Task: estimate the PBEsol+DMFT result for AlCuRhTi (F-43m).
Answer: γ 8.136 mJ/(mol K²)

Task: estimate the r2SCAN result for BiInCu (F-43m).
Answer: energy above the hull (EAH) 141 meV/atom, cohesive energy (E_coh) 2.77 eV per atom, DOS(EF) 0.43 per eV per atom, bare linear specific-heat coefficient γb 3.06 mJ/(mol K²), mass density 9.06 g cm⁻³ and DFT+SOC formation energy 0.103 eV per atom

Q: What does r2SCAN give for Ga4IrRh2Ru (R-3m)?
A: The energy above the hull (EAH) is 3 meV/atom, the cohesive energy (E_coh) is 5.06 eV per atom, the DOS(EF) is 0.18 per eV per atom, the bare linear specific-heat coefficient γb is 3.44 mJ/(mol K²), the mass density is 11.92 g cm⁻³ and the DFT+SOC formation energy is -0.594 eV per atom.

Task: estimate the r²SCAN+rVV10 result for amorphous silicon-carbon-hydrogen (49 at.% Si, 40 at.% C and 11 at.% H, ρ = 2.428 g/cm³) (remark: a learned potential made the glass).
Answer: S_vib at T = 300 K 1.31 k_B per atom and ZPE 109 meV/atom

Task: estimate the r2SCAN result for Ir3Fe (Pm-3m).
Answer: heat capacity at 50 K and constant volume 31.2 J/(mol K), heat capacity at 100 K and constant volume 69.2 J/(mol K), heat capacity at 200 K and constant volume 90.4 J/(mol K), heat capacity at 298 K and constant volume 95.2 J/(mol K), heat capacity at 600 K and constant volume 98.8 J/(mol K) and heat capacity at 1000 K and constant volume 99.2 J/(mol K)

Q: What does PBEsol give for hexagonal close-packed rhenium (Re)?
A: The average linear CTE at 300 K is 5.494 ppm/°C, the Grüneisen γ(300 K) is 2.362, the constant-pressure heat capacity (Cp) at 300 K is 24.82 J/(mol K) and the entropy at 298.15 K is 36.57 J/(mol K).
As measured, Re (P63/mmc) has a linear thermal expansion coefficient of 6.7 10⁻⁶/K (hcp, 293 K), a Grüneisen parameter of 2.44, a heat capacity of 25.5 J/(mol K) (298.15 K, evaluated compilation) and a standard entropy of 8.887 cal/(mol K) (hexagonal close-packed, 298.16 K).

Task: estimate the a learned potential, harmonic, on a structure that the potential relaxed and DFT didn't result for AuNaGe2Cl6 (Pa-3).
Answer: upper edge divided by lower edge of the lowest-frequency gap in the phonon spectrum computed with a machine-learning force field (1 without a gap) 1.07, ZPE (MLIP) 30.8 meV/atom and vibrational entropy at 298 K by a learned potential 391 J/(mol K)

Task: estimate the PBEsol+DMFT result for the (110) surface of FePdAl2 (P4/mmm) (6.2 Å film).
Answer: γ 21.868 mJ/(mol K²)

Q: What does PBEsol+DMFT give for PdLuSi (Fdd2)?
A: The γ is 3.891 mJ/(mol K²).

Q: What does r2SCAN give for Ag4CuS2 (R-3m)?
A: The energy above the hull (EAH) is 96 meV/atom, the cohesive energy (E_coh) is 3.08 eV per atom, the DOS(EF) is 0.37 per eV per atom, the bare linear specific-heat coefficient γb is 6.16 mJ/(mol K²) and the mass density is 7.26 g cm⁻³.

Q: What does r2SCAN give for SnSr2 (Pnma)?
A: The heat capacity at 50 K and constant volume is 43.8 J/(mol K), the heat capacity at 100 K and constant volume is 64.2 J/(mol K), the heat capacity at 200 K and constant volume is 72.0 J/(mol K), the heat capacity at 298 K and constant volume is 73.5 J/(mol K), the heat capacity at 600 K and constant volume is 74.4 J/(mol K) and the heat capacity at 1000 K and constant volume is 74.7 J/(mol K).

Q: What does PBEsol+DMFT give for AuNiTe (P4/nmm)?
A: The γ is 4.458 mJ/(mol K²).

Task: estimate the r2SCAN result for Hf2Pt2Au (P4/mbm).
Answer: energy above the hull (EAH) 100 meV/atom, cohesive energy (E_coh) 6.48 eV per atom, DOS(EF) 0.54 per eV per atom, bare linear specific-heat coefficient γb 6.40 mJ/(mol K²), mass density 16.95 g cm⁻³ and DFT+SOC formation energy -0.974 eV per atom

Task: estimate the PBEsol+DMFT result for TaTi3C3 (Cmcm) (-1.6% biaxial strain in the (010) plane).
Answer: γ 6.363 mJ/(mol K²)

Q: What does PBEsol+DMFT give for Ni4PtPdB2 (Pm)?
A: The γ is 15.152 mJ/(mol K²).

Q: What does r2SCAN give for Y2SiSe (C2/c)?
A: The energy above the hull (EAH) is 19 meV/atom, the cohesive energy (E_coh) is 5.38 eV per atom, the DOS(EF) is 0.14 per eV per atom, the bare linear specific-heat coefficient γb is 1.28 mJ/(mol K²) and the mass density is 4.77 g cm⁻³.